At the r2SCAN level, Cr<sub>5</sub>MnSi<sub>2</sub> in P-4m2 shows an ε<sub>2</sub>^inter(3 eV) of 22 and an ε<sub>2</sub>^inter(5 eV) of 10.

When YNi2B2C (I4/mmm) is measured, the C33 is 256.1 GPa (77 K, ultrasonic phase method), the C44 is 64.3 GPa (77 K, ultrasonic phase method) and the C66 is 143 GPa (300 K, time of flight). At the revPBE+D3 level, yttrium nickel borocarbide in I4/mmm shows an elastic constant C<sub>33</sub> of 287 GPa, an elastic constant C<sub>44</sub> of 64.4 GPa and an elastic constant C<sub>66</sub> of 146 GPa.

At the r2SCAN+rVV10 shifted to the HSE06 gap level, TlBeCrTe<sub>3</sub> in P2<sub>1</sub>/m shows a 589 nm refractive index for polarization 10° off the c-axis of 3.65, a refractive index for 589 nm light polarised parallel to the b-axis of 3.50 and a refractive index at 589 nm for light polarized almost perpendicular to the bc plane of 3.75.

At the HSE06 level, AgC2N3 in Pnma shows a high-frequency relative permittivity of 3.43, a refr. index of 1.85, a birefringence of 0.559, a reflectivity below the band gap of 0.089 and an electronic polarizability α<sub>e</sub> of 8.79 Å³ per formula unit.

According to SevenNet-l3i5 (machine-learned potential), BaCd<sub>2</sub>AgZn in I4mm has a lowest Γ-point phonon frequency excluding acoustic modes (imaginary reported as negative) of 52.19 1/cm.

At the HSE06 level, PbHf<sub>3</sub>O<sub>8</sub> in Pmmm shows a theoretical energy gap of 2.90 eV.

At the r2SCAN level, Hf5Sn3N in P63/mcm shows an average Hf Bader charge of 1.32 e, an average Sn Bader charge of -1.56 e and an average N Bader charge of -1.89 e.

At the r2SCAN level, ordered GaSb<sub>0.25</sub>As<sub>0.75</sub> in Cm shows a volume of 24.2 Å³ per atom.

At the r2SCAN+rVV10 with HSE06 band edges level, Fm-3m CaSe(100) on Fd-3m ZnCr2O4(100) shows an E<sub>v</sub>(film) - E<sub>v</sub>(substrate) of 1.46 eV and an E<sub>c</sub>(film) - E<sub>c</sub>(substrate) of 0.0525 eV.

At the r2SCAN+rVV10 level, PtF₄(100) (Fdd2)/LiCoO₂(0001) (R3̄m) shows a W<sub>sep</sub> of 2.05 J/m^2, a shortest nearest-neighbor distance across the interface of 1.82 Å and an interfacial dipole shift of 7.59 eV.

According to a dielectric-dependent hybrid + SOC, SrHf0.5Ti0.5O3/Ba0.5Ca0.5TiO3 on Ba0.5Ca0.5TiO3(001) (remark: this method failed a lab check: barrier for electrons) has an E<sub>c</sub>(second layer) - E<sub>c</sub>(first layer) of -0.903 eV.

According to r2SCAN, Tl<sub>2</sub>Zr<sub>3</sub>OF<sub>12</sub> in R-3m has a theoretical energy gap of 4.80 eV.

According to r2SCAN, SrPt<sub>3</sub>Al<sub>2</sub> in P6/mmm has a DOS at the Fermi level (SOC included) of 0.20 per eV per atom.

At the r2SCAN+U level, Ce2UO6 in P-3m1 shows a volume of 13.6 Å³ per atom.

According to r2SCAN, KEuPdO<sub>3</sub> in C2/m has a width of the fully spin-polarized energy window below the VBM of 0.04 eV and an opposite-spin CBM relative to the overall CBM of 0.74 eV.

At the r2SCAN level, Sr<sub>2</sub>MgAg<sub>6</sub> in P-3m1 shows an ε<sub>2</sub>^inter(3 eV) of 2.6 and an ε<sub>2</sub>^inter(5 eV) of 3.1.

At the r2SCAN+rVV10 level, TlIBr<sub>3</sub> in P-1 shows an electric field gradient V<sub>zz</sub> at Tl of 5.58 ×10²¹ V/m², an asymmetry parameter of the electric field gradient at Tl of 0.87, an electric field gradient V<sub>zz</sub> at I of -129 ×10²¹ V/m², an asymmetry parameter of the electric field gradient at I of 0.59, a magnitude of the I quadrupole coupling constant of 2153 MHz and a highest NQR transition frequency for I of 610 MHz.

According to r2SCAN, GaAl4N5 in Imm2 has a bulk modulus B of 209 GPa.

According to HSE06, Ta<sub>2</sub>NbCN<sub>2</sub> in Cm has a theoretical energy gap of 0.00 eV.

At the PBEsol level, Sr<sub>2</sub>Ca<sub>2</sub>Mg<sub>2</sub>P<sub>2</sub>BiSb in Cm shows a heat of formation of -0.98 eV/atom.

According to r2SCAN+rVV10 and r2SCAN, ordered SrTe<sub>0.75</sub>Se<sub>0.25</sub> in P2/c has a hole Fröhlich coupling constant of 1.74, an E<sub>b</sub> (hole polaron) of 38 meV, a m* (hole polaron) of 0.69 m0 and an averaged LO-phonon energy E<sub>LO</sub> of 21 meV.

At the r2SCAN+rVV10 level, LiZn2InO4 in R-3m (partner: Pt(111)) shows a DFT (r2SCAN+rVV10) work of adhesion to the platinum (111) surface of 0.74 J/m^2, a W<sub>ad</sub>/W<sub>coh</sub> with Pt(111) (r²SCAN+rVV10) of 0.18 and a γ<sub>int</sub> with Pt(111) (r²SCAN+rVV10) of 2.27 J/m^2.

According to r2SCAN+rVV10, RuOBrCl in Imm2 has an electric field gradient V<sub>zz</sub> at Cl of -19.1 ×10²¹ V/m², an asymmetry parameter of the electric field gradient at Cl of 0.39, a magnitude of the Cl quadrupole coupling constant of 37.7 MHz and a highest NQR transition frequency for Cl of 19.3 MHz.

According to r2SCAN, BaPt<sub>2</sub>GaSi in P4/nmm has a number of 5p electrons per barium atom in filled states of 5.9, a centroid of the occupied Ba 5p PDOS (E<sub>F</sub> = 0) of -13.18 eV, a number of 5d electrons per platinum atom in filled states of 9.1, a centroid of the occupied Pt 5d PDOS (E<sub>F</sub> = 0) of -3.66 eV, a number of 4s electrons per gallium atom in filled states of 1.4 and a centroid of the occupied Ga 4s PDOS (E<sub>F</sub> = 0) of -6.21 eV.